Crystal	Space group	Case	Method	Remark	Result	experiment
NaCu3As2	C2/m	-	r2SCAN+rVV10	-	volume 16.4 Å^3/atom	-
CaScCu2Ge2	P-3m1	(11-20) surface, 8.4 Å film	r2SCAN meta-GGA	-	work function Φ 3.93 eV	-
monoclinic C10H8N4O6V	P2_1, #4	-	HSE06 hybrid DFT	-	calculated electronic band gap 3.10 eV	-
cubic TaCo3S4	P-43m, #215	-	PBEsol+SOC	not the ground state	mean density of states in a window of roughly ±0.2 eV centred on EF 0.767 states/eV per atom; largest single-site spin moment (m_max) 1.806 Bohr magnetons; largest magnitude of the atomic orbital moment μL 0.136 Bohr magnetons	-
amorphous Hf88Si12 oxide	-	-	r2SCAN+rVV10	a learned potential made the glass; this method failed its lab check; its conductivities tend to be low	vibrational thermal conductivity at 100 K in the Allen–Feldman model 0.392 W m⁻¹ K⁻¹; vibrational thermal conductivity at 150 K in the Allen–Feldman model 0.541 W m⁻¹ K⁻¹; vibrational thermal conductivity at 200 K in the Allen–Feldman model 0.657 W m⁻¹ K⁻¹; vibrational thermal conductivity at 250 K in the Allen–Feldman model 0.742 W m⁻¹ K⁻¹; vibrational thermal conductivity at 400 K in the Allen–Feldman model 0.882 W m⁻¹ K⁻¹; vibrational thermal conductivity at 500 K in the Allen–Feldman model 0.926 W m⁻¹ K⁻¹	-
triclinic C11H10F2O2	P-1, #2	-	r2SCAN+rVV10 shifted to the HSE06 gap	-	n (λ = 589 nm, E at 48° to a) 1.53; index of refraction at 589 nm along a principal axis tilted 34° from b 1.81; n (λ = 589 nm, E at 42° to a) 2.30	-
rhombohedral NaLuS2(10-14) on top of cubic NaCl(100)	-	-	r2SCAN+rVV10	-	separation work 0.777 J/m²; shortest film–substrate distance 2.74 angstrom; interfacial dipole 0.918 eV	-
ZrGeSb	P4/nmm	+1% uniaxial strain along [001]	OFR2	-	calculated electronic band gap 0.00 eV	-
tetragonal NiRhSn	P4/nmm, #129	-	r2SCAN meta-GGA	-	product of resistivity and electron mean free path along the least favourable axis 12.5 ×10⁻¹⁶ Ω m²	-
tetragonal YAuGa5	P4/mmm, #123	-	r2SCAN meta-GGA	-	reflectance dip wavelength 670 nm; reflectance at the dip minimum 61 %	-
rhombohedral Y2MnCo	R3m, #160	-	r2SCAN+rVV10	-	bulk modulus of elasticity 52.4 GPa	-
cubic Sr3Ni4Ge4	I-43m, #217	-	r2SCAN meta-GGA	-	bulk modulus B0 84 GPa	-
orthorhombic RbClO4	-	-	r2SCAN meta-GGA	without LO-TO splitting	highest phonon wavenumber at q = 0 (without LO–TO splitting) 1187 1/cm	-
monoclinic ZrO2	P2_1/c, #14	pair made of substitutional N on the O site and substitutional N on the O site	r2SCAN meta-GGA	N_O–N_O(+6) may not be converged	binding energy Eb ((N_O–N_O)^{+6} formed from N_O^{+2} + N_O^{+4}, positive = bound) 1.66 eV	-
rhombohedral BiFeO3	-	(0001) plane strained biaxially by -3%	HSE06 hybrid DFT	-	calculated electronic band gap 3.58 eV	-
VGaGe	Fdd2	-	r2SCAN meta-GGA	-	ΔEf -0.18 eV per atom	-
monoclinic CoSbTe	P2_1/c, #14	-	DFT (PBEsol)	-	volume 20.3 Å^3/atom	-
monoclinic Ca2Ti3O8	C2/m, #12	-	TASK	-	calculated difference between the minimum direct gap and the fundamental gap with the TASK functional 0.18 eV	-
monoclinic HfNbSi2O7	C2, #5	-	CHGNet 0.3.0 (machine-learned potential)	doubtful: it relaxed to a cell whose proportions differ from the given one's by over 8%	arithmetic mean of the Voigt and Reuss shear moduli 30.54 GPa; E_VRH 84.29 GPa; Poisson's ratio (Hill) 0.380; isotropic aggregate VP 5.383 km/s; vt (polycrystal) 2.367 km/s; Debye temperature from elastic constants 345.8 K	-
kyawthuite (BiSbO4)	C2/c, #15	-	r2SCAN meta-GGA	-	mh* (7° from c) 1.3 m₀; hole mass along the b-axis 3.4 m₀; hole eff. mass (7° from bc-plane normal) 10 m₀	-
rhombohedral Ca8AsP3Br4	R-3m, #166	-	r2SCAN+rVV10 shifted to the HSE06 gap	-	calculated onset–gap separation (E_onset − E_gap) 0.34 eV; E_onset (direct absorption, α = 10/μm) 2.85 eV; direct optical absorption coefficient α at λ = 589 nm 0.00 per μm; maximum theoretical PV efficiency for a 0.5-micrometer-thick absorber (direct absorption only) 11.2 %	-
monoclinic Y3Au4Al7	C2/m, #12	-	r2SCAN meta-GGA	-	ΔEf -0.75 eV per atom	-
rhombohedral Ag5NiSn2	R3m, #160	-	DFT (PBEsol)	-	ΔEf 0.01 eV per atom	-
tetragonal Cu2CdGeSe4	-	substitutional Na on the Cd site, 1 in every 4 substituted	r2SCAN-L	doubtful: it includes the strain energy of another functional's geometry	substitution energy -0.48 eV	-
CaMgPd2Al2	P-3m1	-	r2SCAN meta-GGA	-	unsigned quadrupole coupling constant (QCC) of Mg 4.32 MHz; highest Mg NQR frequency 1.30 MHz; electric field gradient Vzz at Pd 3.13 ×10²¹ V/m²; ηQ(Pd) 0.00; unsigned quadrupole coupling constant (QCC) of Pd 49.9 MHz; highest Pd NQR frequency 15.0 MHz	-
rhombohedral Cs4MgAs2	R-3m, #166	-	DFT (PBEsol)	-	volume 46.8 Å^3/atom	-
BaGeO3	C2/c	-	r2SCAN meta-GGA	-	ΔEf -2.44 eV per atom	-
L10 FePt	P4/mmm	-	DFT (PBEsol)	-	mean density of states in a window of roughly ±0.2 eV centred on EF 0.647 states/eV per atom; mean Fermi velocity ⟨vF⟩ 5.121 10⁵ m/s; spin polarization near EF -34.84 %; largest single-site spin moment (m_max) 2.855 Bohr magnetons; magnetocrystalline anisotropy energy E_MCA (positive favors an easy axis) 1.469 meV atom⁻¹; magneto-crystalline anisotropy energy (MAE) per volume (positive values favour an easy axis) 17.55 MJ/m³	ordered moment 2.8 μB (for Fe, by neutron diffraction, on a bulk sample); FePt (face-centered tetragonal, P4/mmm): magnetic anisotropy constant 7 MJ/m³
trigonal CsLiHg4Bi2	P3m1, #156	lattice parameters set to CsNa4LiBi2 values	r2SCAN meta-GGA	-	calculated electronic band gap 0.00 eV	-
orthorhombic RuTa3S8	Imm2, #44	-	r2SCAN+rVV10	-	ħω_p 1.18 eV; square root of the mean-square Fermi velocity 1.78 ×10⁵ m/s; ρ0λ product 73.3 ×10⁻¹⁶ Ω m²; minimum plasma energy ħω_p 0.18 eV; plasma frequency along the direction where it is highest 1.85 eV; ρλ product along the best axis 30.9 ×10⁻¹⁶ Ω m²	-
monoclinic Rb3LaU2S6	C2/m, #12	-	r2SCAN+rVV10	-	nearest-neighbour bond length d(U–S) 2.84 angstrom; nearest-neighbour bond length d(La–S) 2.91 angstrom; nearest-neighbour bond length d(Rb–S) 3.31 angstrom	-
trigonal Y3ZnGa2	P-3m1, #164	-	r2SCAN meta-GGA	-	magnetic moment per atom 0.00 μ_B/atom	-